ordered In0.5Ga0.5As0.5P0.5 in R3m, No. 160 was studied in r2SCAN+rVV10, where its theoretical density equals 5.02 g/cm^3, its decomposition energy ΔEd (compound minus competing phases) equals 88 meV atom⁻¹ and its atomization energy per atom equals 3.42 eV per atom.
Within r2SCAN+U, Mn2Ti3O8 (manganese titanium oxide) in C2/m, No. 12 (at T = 300 K) is found to have a phonon frequency below which 50% of the heat is carried of 66 cm-1 and a phonon frequency below which 90% of the heat is carried of 229 cm-1.
Within r2SCAN+rVV10, InSb2Te in C2/m, No. 12 is found to have a principal EFG component Vzz at the In site of -13.0 ×10²¹ V/m², an In quadrupolar asymmetry parameter ηQ of 0.05, a size of the In NMR quadrupolar coupling CQ of 242 MHz, an In NQR frequency ν_NQR (highest line) of 40.3 MHz, a principal EFG component Vzz at the Sb site of -5.01 ×10²¹ V/m² and a Sb quadrupolar asymmetry parameter ηQ of 0.96.
Within LDA, hcp Zn in P63/mmc is found to have a longitudinal velocity of sound of 4.46 km s⁻¹, a shear wave velocity of 2.41 km s⁻¹ and a characteristic Debye temperature Θ of 331 K. As measured, it has a longitudinal speed of sound of 4.4 km/s (polycrystal, textured drawn bar, along bar axis (grain a axes aligned), ultrasonic), a transverse speed of sound of 2400 m/s and a Debye temperature of 305 K (hcp).
YCu3Ga2 in Cmmm was studied in PET-MAD-S 1.6 (machine-learned potential), where its lowest zone-centre optic mode frequency (negative when imaginary) equals 73.69 cm-1.
C9H15N3O in P-1, No. 2 was studied in r2SCAN+rVV10, where its hydrostatic pressure coefficient of the energy gap equals -92.1 meV/GPa, its computed bandgap volume deformation potential αV equals 1.07 eV, its computed change in the smallest direct energy gap per unit volumetric strain equals 0.73 eV and its bulk modulus −V(∂P/∂V) equals 11.7 GPa.
Within r2SCAN+rVV10, Li2CuSb (lithium copper antimonide) in F-43m, No. 216 (temperature: 300) is found to have a lattice thermal conductivity κL in the c direction at 300 K from the phonon BTE with the r2SCAN functional of 4.62 W m-1 K-1.
MoMn2P12 (molybdenum manganese phosphide) in C2/c, No. 15 was studied in r2SCAN shifted to the HSE06 gap, where its computed offset of the absorption onset above the band gap equals 0.46 eV, its direct-transition absorption onset at α = 10 × 10⁴ cm⁻¹ equals 2.05 eV, its direct contribution to the absorption coefficient at 589 nm equals 14 per μm and its ideal PCE at 0.5 μm absorber thickness (direct transitions only) equals 16.9 %.
Within r2SCAN, La2CoGaO6 (lanthanum cobalt gallium oxide) in R-3, No. 148 is found to have a theoretical density of 7.34 g/cm^3, a decomposition energy ΔEd (compound minus competing phases) of 2 meV atom⁻¹ and an atomization energy per atom of 5.99 eV per atom.
Within r2SCAN+U, RbKMnF6 (rubidium potassium manganese fluoride) in F-43m, No. 216 is found to have a computed direct gap Eg^dir of 4.08 eV.
Within r2SCAN+U, NaCoCl4 in P-1 is found to have a formation energy of -1.13 eV per atom.
Ca2Au4ZnSi3 (calcium gold zinc silicide) in P-4m2, No. 115 was studied in r2SCAN, where its unscreened Drude plasma energy equals 5.51 eV, its smallest eigenvalue of the unscreened plasma frequency tensor equals 5.44 eV, its lowest-energy plasmon equals 13.92 eV, its LSPR quality factor −ε′/ε″ (λ = 633 nm) equals 0.20, its fraction of incident sunlight absorbed by an opaque specimen equals 37 % and its VLT (10 nm film) equals 34 %.
Within r2SCAN with HSE06 band edges, a native As interstitial (As_{i}) in Al5As3S3 in Pmm2, No. 25 (defect formation energy minimized over growth conditions) is found to have a formation energy at the VBM for charge state +1 of 1.17 eV, a formation energy at the VBM for charge state 0 of 2.52 eV and a formation energy at the VBM for charge state -1 of 3.93 eV.
Within r2SCAN+rVV10 with HSE06 band edges, a Cs vacancy (V_{Cs}) in CsCdBr3 (cesium cadmium bromide) in P6_3/mmc, No. 194 (defect formation energy minimized over growth conditions) (remark: further charges may be stable) is found to have a defect formation energy at mid-gap of 0.90 eV.
Within r2SCAN+rVV10, La4PTeS2 in P2/m, No. 10 is found to have a mean atomic volume of 27.9 Å3/atom.
Cs4AuBr3 (cesium gold bromide) in Cmmm, No. 65 was studied in r2SCAN+rVV10, where its density of states effective mass for electrons equals 1.3 m₀, its effective density of states for electrons at T = 300 K equals 3.8e+19 cm⁻³, its energy difference between the first and second conduction bands equals 0.40 eV, its valence-band hole effective mass equals 4.8 m₀, its hole DOS effective mass equals 5.7 m₀ and its effective density of states in the valence band at 300 K equals 3.4e+20 cm⁻³.
AuInSe2 (gold indium selenide) in P4_2/m, No. 84 was studied in r2SCAN+rVV10, where its mean energy of the filled selenium 4p states measured from the valence band edge equals -2.11 eV.
PON in C2, No. 5 was studied in r2SCAN, where its computed energy gap equals 3.93 eV.
V_{Hf}-mediated Zr_{Hf} diffusion in polar orthorhombic HfO2 (4- charge state) was studied in HSE06 (remark: The r2SCAN search in 96 sites also met a path whose top is at only about 2.3 eV; this method missed its lab check), where its migration barrier in the (0 1 0) plane equals 2.80 eV.
Within CHGNet 0.3.0 (machine-learned potential), wurtzite InP in P63mc is found to have a mean atomic volume of 26.4 Å3/atom. Experimentally, InP (F-43m) has a volume of 25.27 Å³/atom (diffraction).
Within r2SCAN+rVV10, CuSc2TeO6 in Pnma is found to have a mean atomic volume of 12.7 Å3/atom.
Sn2Sc6CO in Fm-3m, No. 225 was studied in r2SCAN, where its λ at the reflectance dip equals 600 nm and its reflectivity at the dip equals 30 %.
K2Mn(SO4)2·2H2O in P-1, No. 2 was studied in HSE06+D3 (remark: D3 may have made this false), where its local spin moment on Mn equals 4.28 Bohr magnetons.
P-type transport in Sr3LiSbO6 in R-3c, No. 167 was studied in HSE06+SOC, where its thermoelectric power (TEP) at 300 K with doping of 1e+18 per cubic centimetre equals 692 μV K⁻¹, its thermoelectric power (TEP) at 300 K with doping of 1e+19 per cubic centimetre equals 494 μV K⁻¹, its thermoelectric power (TEP) at 300 K with doping of 1e+20 per cubic centimetre equals 298 μV K⁻¹ and its thermoelectric power (TEP) at 300 K with doping of 1e+21 per cubic centimetre equals 120 μV K⁻¹.
Within PET-OMat-S (machine-learned potential), CsMg2Cd2Bi3 intermetallic in P4mm, No. 99 is found to have a formation energy of -0.22 eV per atom.
Y2MgFeC (yttrium magnesium iron carbide) in P4/mmm, No. 123 was studied in r2SCAN, where its unscreened Drude plasma energy equals 2.46 eV, its smallest eigenvalue of the unscreened plasma frequency tensor equals 2.06 eV, its lowest-energy plasmon equals 14.09 eV, its fraction of incident sunlight absorbed by an opaque specimen equals 50 %, its VLT (10 nm film) equals 24 % and its spectral width of the hyperbolic regime equals 0.00 eV.
ScFeC (scandium iron carbide) in Cmmm, No. 65 was studied in r2SCAN, where its largest magnetic moment from the spin density integrated over an atomic sphere equals 1.98 Bohr magnetons.
Within r2SCAN, Ni3Zn2Ge (nickel zinc germanide) in P-3m1, No. 164 is found to have a spectral width of the hyperbolic regime of 0.00 eV and a mean interband ε″ (800–2500 nm) of 12.
Within HSE06, layered perovskite MgRb2F4 is found to have a high-frequency dielectric constant ε∞ of 2.04, a refractive index of 1.43, an optical birefringence of 0.004, an optical reflectivity at photon energies below Eg of 0.031 and an αel of 6.95 Å³ per formula unit.
VOF2 in P3_1, No. 144 was studied in r2SCAN+U, where its formation energy equals -2.86 eV per atom.
Within vdW-DF3-opt1, ordered LiCl0.5I0.5 in I-42d, No. 122 ((001) plane strained biaxially by +1.5%) is found to have a mean atomic volume of 25.5 Å3/atom.
Within HSE06, the (1 0 1) facet of BeP2 (beryllium phosphide) in P4_12_12, No. 92 (terminated by BeP over P, from the bulk band edges) is found to have a valence band maximum below the vacuum level of 6.08 eV.